DFT results

Task: estimate the r²SCAN+U result for orthorhombic Ga<sub>2</sub>VO<sub>4</sub> (space group Imma) (absolute temperature 300 K).
Answer: phonon frequency below which 50% of the heat is carried 79 cm^-1 and phonon frequency below which 90% of the heat is carried 194 cm^-1

Task: estimate the r²SCAN result for trigonal Li<sub>6</sub>U<sub>2</sub>ZrN<sub>6</sub> (space group P-31m).
Answer: average Li Bader charge 0.85 e, average U Bader charge 2.11 e, average Zr Bader charge 2.21 e and average N Bader charge -1.93 e

Q: What does RS-DDH give for rhombohedral Ca<sub>2</sub>AuO<sub>2</sub>Cl (space group R-3m) (+2% biaxial strain parallel to (0001), zero out-of-plane strain) (remark: doubtful: the k-points may have missed a band edge, or a crossing of bands)?
A: The calculated electronic band gap is 4.93 eV.

Task: estimate the r²SCAN result for EuAuAs (space group P63/mmc).
Answer: unscreened free-carrier plasma energy ħω_p 1.45 eV, lowest bare plasma energy over all polarisations 0.66 eV, energy of the lowest-lying plasmon 13.19 eV, α<sub>s</sub> (opaque sample) 58 %, visible light transmittance of a 10 nm film 26 % and energy width ΔE of the hyperbolic window 0.00 eV

In the lab, TiS3 (P21/m) shows a volume of 18.12 Å³/atom (293 K, diffraction).
Task: estimate the r²SCAN+rVV10 result for monoclinic titanium trisulfide (TiS<sub>3</sub>) (space group P2<sub>1</sub>/m) (spin-unpolarized).
Answer: volume 18.6 Å^3/atom

Q: What does r²SCAN+rVV10 give for orthorhombic cesium peroxide (Cs<sub>2</sub>O<sub>2</sub>) (space group Immm)?
A: The K/μ is 4.49, the longitudinal sound velocity v<sub>L</sub> is 2.77 km s⁻¹, the shear wave velocity is 1.15 km s⁻¹, the Debye sound velocity v<sub>D</sub> is 1.30 km s⁻¹, the Debye temperature T<sub>D</sub> is 131 K and the minimum lattice thermal conductivity is 0.33 W/m·K.

Task: estimate the r²SCAN result for hexagonal ScCo<sub>3</sub>B<sub>2</sub> (space group P6/mmm).
Answer: mass per unit volume 6.67 g cm⁻³, decomposition energy (negative if stable) 7 meV/atom, crystal binding energy relative to isolated atoms 5.56 eV per atom and total density of states (TDOS) at E<sub>F</sub> 0.33 per eV per atom

Task: estimate the r²SCAN result for MoPt<sub>2</sub>Si<sub>3</sub> on an AlAs(001) substrate.
Answer: specific interfacial energy 0.84 J/m^2